First-principles data

1. Fr2YbInI6 (Fm-3m): r2SCAN+rVV10 volume 46.4 Å³ per atom
2. BeAl2SiN4 (Pc): r2SCAN+rVV10 volume 9.3 Å³ per atom
3. RbTl2VCl5 (Immm): r2SCAN+U+rVV10 volume 29.0 Å³ per atom
4. orthorhombic Ca3Mn2O7 (Cmc21): r2SCAN+U volume 11.1 Å³ per atom [measured: volume 11.10 Å³/atom (298 K, diffraction)]
5. MnAl3 (I4/mmm): r2SCAN volume 14.4 Å³ per atom
6. MgFe2O3 (C2/m): r2SCAN (remark: not the ground state) volume 9.7 Å³ per atom
7. TaWMo4CuIr (Pmm2), +2% biaxial strain in the (010) plane: HSE06 volume 15.6 Å³ per atom
8. HoHfB4 (P6/mmm): r2SCAN volume 10.8 Å³ per atom
9. A-type lanthanum sesquioxide: BEEF-vdW volume 16.8 Å³ per atom [measured: La2O3 (Ia-3): volume 18.62 Å³/atom (diffraction)]
10. UAgSn (P63/mmc): r2SCAN volume 22.3 Å³ per atom
11. BaAl2Se2Te2 (Cccm), +1% uniaxial strain along [100]: PBEsol volume 31.5 Å³ per atom
12. Sr4GeTeI2 (P2/m), -3% uniaxial strain along [100]: HISS volume 38.4 Å³ per atom